Within r2SCAN, ScAsO3 in R3m is found to have an effective mass of electrons of 1.40 m_0.

WMnFeZn in F-43m was studied in OFR2, where its volume equals 12.2 Å³/atom.

Ca2Nb3Ge4 in P21/c was studied in r2SCAN, where its g(EF) equals 0.56 per eV per atom.

SrAuGa in P-6m2 was studied in r2SCAN, where its perceptual lightness L* equals 82, its CIELAB a* (+ red, − green) equals 5, its CIELAB b* equals 3 and its chroma in the CIE L*a*b* colour space equals 6.

Within r2SCAN, Ca2Mg2GeSi in P4mm is found to have a maximum squared thickness-shear coupling factor of 0.0 %, a largest thin-film piezoelectric coefficient e31,f of 0.01 C/m2 and a maximum thin-film energy harvesting figure of merit of 0 GPa.

Zr2Si(1 0 1) in I4/mcm (terminated by Zr over Si) was studied in r2SCAN, where its mean tensile surface stress (τ11 + τ22)/2 equals 1.9 N/m.

KLiTe in P4/nmm was studied in HSE06+D3, where its volume equals 27.3 Å³/atom. In the lab, it shows a volume of 30.12 Å³/atom (diffraction).

Within r2SCAN, Y2AuO2 in I4/mmm is found to have a g(EF) of 0.17 per eV per atom.

Within HSE06, substitutional nickel on the zinc site in La2Rh4ZnGa3 in P-4m2 (1 in 4) is found to have an electronic density of states near the Fermi level (within about 0.4 eV) of 0.384 states/eV per atom.

Fm-3m Pt(111) on R-3c AlF3(0001) was studied in r2SCAN+rVV10, where its shortest interfacial contact distance equals 2.20 angstrom and its interface dipole barrier equals -2.26 eV.

HfTiRh6 in P4/mmm (+2.4% biaxial strain in the (001) plane) was studied in rMS-RPBEl, where its electronic density of states near the Fermi level (within about 0.2 eV) equals 0.890 states/eV per atom.

ZnAg2SnS4 in I222 was studied in HSE06, where its volume equals 23.9 Å³/atom.

Within r2SCAN with HSE06 band edges, a copper interstitial in Cu2TiTe3 in C2/m is found to have an E(0/+) - E_VBM of 0.20 eV and an E_CBM - E(0/+) of 0.20 eV.

Within r2SCAN+rVV10, K2Li2SnTe4 in Fmm2 is found to have a tellurium 5s band centre (filled states only, valence band top at zero) of -10.15 eV, a number of electrons in occupied 5p states per Te atom of 4.8 and a tellurium 5p band centre (filled states only, valence band top at zero) of -1.43 eV.

NbMoSe3Te in P3m1 (-2% biaxial strain in the (0001) plane) was studied in HSE06+D3(BJ), where its electronic density of states near the Fermi level (within about 0.2 eV) equals 0.369 states/eV per atom, its strain energy per atom equals 12.12 meV atom⁻¹ and its ⟨σ∥⟩ (tension positive) equals -4.643 GPa.

ScCd3AlO6 in R3m (at 12 GPa) was studied in HSE06, where its computed minimum direct band gap equals 2.184 eV.

Within r2SCAN+rVV10, Pm-3m BaZrO3(100) on F-43m AlSb(110) is found to have a work of interfacial separation of 0.825 J/m^2, a shortest interfacial contact distance of 1.83 angstrom and an interface dipole barrier of -1.98 eV.

MoO3 in Cmcm was studied in HSE06 + SOC, where its undoped thermopower at 600 K with ∇T along a equals -693 uV/K, its undoped thermopower at 900 K with ∇T along a equals -478 uV/K, its undoped b-axis Seebeck coefficient at 600 K equals -648 uV/K, its undoped b-axis Seebeck coefficient at 900 K equals -356 uV/K, its c-axis Seebeck coefficient αc (undoped, T = 600 K) equals -617 uV/K and its c-axis Seebeck coefficient αc (undoped, T = 900 K) equals -418 uV/K.

BaLaSi4N7 in P63mc (at 300 K) was studied in r2SCAN, where its intragranular κ_lat along the a axis (grain size 100 nm) equals 2.4 W/m-K, its phonon thermal conductivity in the b direction inside one 100 nm grain equals 2.4 W/m-K and its κL ∥ c (within one 100 nm grain) equals 2.7 W/m-K.

K4Mo2O6S2·3H2O in C2/c was studied in r2SCAN, where its elastic stiffness constant C11 equals 40.7 GPa, its elastic stiffness constant C12 equals 15.8 GPa, its elastic stiffness constant C13 equals 16.3 GPa, its elastic stiffness constant C22 equals 39.6 GPa, its elastic stiffness constant C23 equals 19.1 GPa and its elastic stiffness constant C33 equals 29.6 GPa.

Within r2SCAN shifted to the HSE06 gap, NaEuP3O9 in P-1 is found to have an optical absorption edge at 1 μm⁻¹ (direct transitions only) of 4.48 eV, a computed absorption onset energy minus bandgap of 1.49 eV, an optical absorption edge at 10 μm⁻¹ (direct transitions only) of 10.20 eV, an α_dir(589 nm) of 0.00 per μm and a maximum theoretical PV efficiency for a 0.5-micrometer-thick absorber (direct absorption only) of 0.4 %.

RuMo7Se16 in P1 was studied in r2SCAN+rVV10, where its rigidity modulus equals 29 GPa and its modulus of elasticity equals 73 GPa.

Within HSE06, Sn on Si's site in amorphous Si3N4 (mean over sites) (remark: this method failed its lab check in oxides; a learned potential made the glass) is found to have an E(-/0) - E_VBM of 2.75 eV, an E_CBM - E(-/0) of 1.45 eV, an E(2-/-) - E_VBM of 2.43 eV, an E_CBM - E(2-/-) of 1.78 eV, an E(2-/0) - E_VBM of 2.59 eV and an E_CBM - E(2-/0) of 1.62 eV.

The complex formed by a zirconium vacancy and substitutional silicon on the hafnium site in HfZrO4 in Pc (an ordered alloy) was studied in PBE0 (remark: Si_Hf–v_Zr(0) can rearrange into a lower defect; the host may rearrange around Si_Hf–v_Zr(0); the host may rearrange around Si_Hf–v_Zr(-1); Si_Hf–v_Zr can rearrange into a lower defect), where its E(-/0) - E_VBM equals 1.74 eV.